Task: estimate the r2SCAN+SOC result for Hg7Sn (Fm-3m, No. 225).
Answer: mean atomic volume 24.9 Å³/atom

Q: What does HSE06 give for lithium gallium oxide (P41212, No. 92)?
A: The mean atomic volume is 11.2 Å³/atom.
Experiment gives LiGaO2 (Pna21) a volume of 10.75 Å³/atom (diffraction).

Q: What does r²SCAN give for δ-BiBO (spin-restricted)?
A: The mean atomic volume is 8.9 Å³/atom.
In the lab, BiB3O6 (C2) shows a volume of 11.13 Å³/atom (diffraction).

Task: estimate the r²SCAN result for CeNi9Ge4 (I4/mcm, No. 140).
Answer: mean atomic volume 13.0 Å³/atom

Task: estimate the HSE06 result for SrCaO2 (R-3m, No. 166) (under biaxial strain of -1% in the (0001) plane).
Answer: mean atomic volume 15.3 Å³/atom

Q: What does r2SCAN+rVV10 give for Rb2YGaCl6 (R-3, No. 148)?
A: The mean atomic volume is 30.9 Å³/atom.

Task: estimate the r2SCAN+rVV10 result for Sr2La2CoRh (C2/m, No. 12) (SL with (m, n) = (2, 2)).
Answer: mean atomic volume 31.8 Å³/atom

Q: What does r²SCAN give for CaAg3In2 (Cmcm, No. 63)?
A: The mean atomic volume is 23.0 Å³/atom.

Q: What does r²SCAN give for Ra4Zr3O10 (I4/mmm, No. 139)?
A: The mean atomic volume is 16.4 Å³/atom.

Task: estimate the r2SCAN+rVV10 result for CaAg2HgCl6 (R3, No. 146).
Answer: mean atomic volume 24.6 Å³/atom

Task: estimate the BEEF-vdW result for W3Ir (Pm-3n, No. 223).
Answer: mean atomic volume 15.9 Å³/atom

Task: estimate the SG4 result for Pb2SeTe (P3m1, No. 156).
Answer: mean atomic volume 38.5 Å³/atom

Q: What does SevenNet-l3i5 (machine-learned potential) give for CaMnF6 (R-3, No. 148) (-1.5% uniaxial strain parallel to [0001])?
A: The mean atomic volume is 16.6 Å³/atom.

Task: estimate the GAM result for VCoSiGe (Pmm2, No. 25) (SL with (m, n) = (1, 1)).
Answer: mean atomic volume 12.1 Å³/atom

Task: estimate the r2SCAN+U result for Ba3Ti2VO9 (C2/m, No. 12).
Answer: mean atomic volume 12.7 Å³/atom

Task: estimate the r²SCAN result for CaMnPa2O8 (Cmmm, No. 65).
Answer: mean atomic volume 13.5 Å³/atom

Task: estimate the r2SCAN+rVV10 result for Ti2Rh2CoNi3 (Fmmm, No. 69).
Answer: mean atomic volume 12.3 Å³/atom

Q: What does PET-OMat-S+D3(BJ) (machine-learned potential) give for ScGaN2 (R-3m) (-1% uniaxial strain along [0001])?
A: The mean atomic volume is 10.3 Å³/atom.

Task: estimate the r²SCAN result for AcAg2InF8 (P2/m, No. 10).
Answer: mean atomic volume 15.3 Å³/atom

Task: estimate the PET-OMat-S+D3(BJ) (machine-learned potential) result for zinc telluride (R3m, No. 160).
Answer: mean atomic volume 28.2 Å³/atom
As measured, ZnTe (F-43m) has a volume of 28.22 Å³/atom (diffraction).

Task: estimate the r2SCAN+rVV10 result for ZnIn2As2I2 (Pmn21).
Answer: mean atomic volume 31.8 Å³/atom

Task: estimate the r²SCAN result for Au3InBi (P3m1, No. 156).
Answer: mean atomic volume 23.2 Å³/atom

Task: estimate the HISS result for Ag2SiS3 (Cc, No. 9) (-3% uniaxial strain parallel to [010]).
Answer: mean atomic volume 21.2 Å³/atom

Q: What does r²SCAN give for V4Rh4Ir5 (I4/m, No. 87)?
A: The mean atomic volume is 13.7 Å³/atom.

Task: estimate the r²SCAN result for Zr5Pb3 (P63/mcm, No. 193).
Answer: mean atomic volume 23.6 Å³/atom
In the lab, it shows a volume of 23.04 Å³/atom (diffraction).

Task: estimate the r2SCAN+rVV10 result for SnSbSe (R-3m, No. 166).
Answer: mean atomic volume 29.8 Å³/atom

Q: What does HSE06 give for BaNbNO2 (P4mm, No. 99)?
A: The mean atomic volume is 14.6 Å³/atom.

Task: estimate the r2SCAN+rVV10 result for Ag3Te2 (P-421m, No. 113).
Answer: mean atomic volume 25.5 Å³/atom

Q: What does r2SCAN+rVV10 give for C13H13NOSe (P-1, No. 2)?
A: The mean atomic volume is 9.6 Å³/atom.

Task: estimate the r²SCAN result for Mg2CdZn2Te5 (C2, No. 5).
Answer: mean atomic volume 31.9 Å³/atom

Task: estimate the r²SCAN result for Co4Ni15Cu (P4/mmm, No. 123).
Answer: mean atomic volume 10.6 Å³/atom

Task: estimate the r²SCAN result for BaNiPaS3 (Cmcm).
Answer: mean atomic volume 22.7 Å³/atom